## InCo3SnS2 (alloy, R-3m, hexagonal axes, Z = 3, 298 K, powder neutron diffraction)
Experimental results
conventional cell volume: 330.3 Å³

## Zn8(BO3)3O2(OH)3 (R32, hexagonal axes, 84 atoms per cell, X-ray diffraction)
Experimental results
conventional cell volume: 985.3 Å³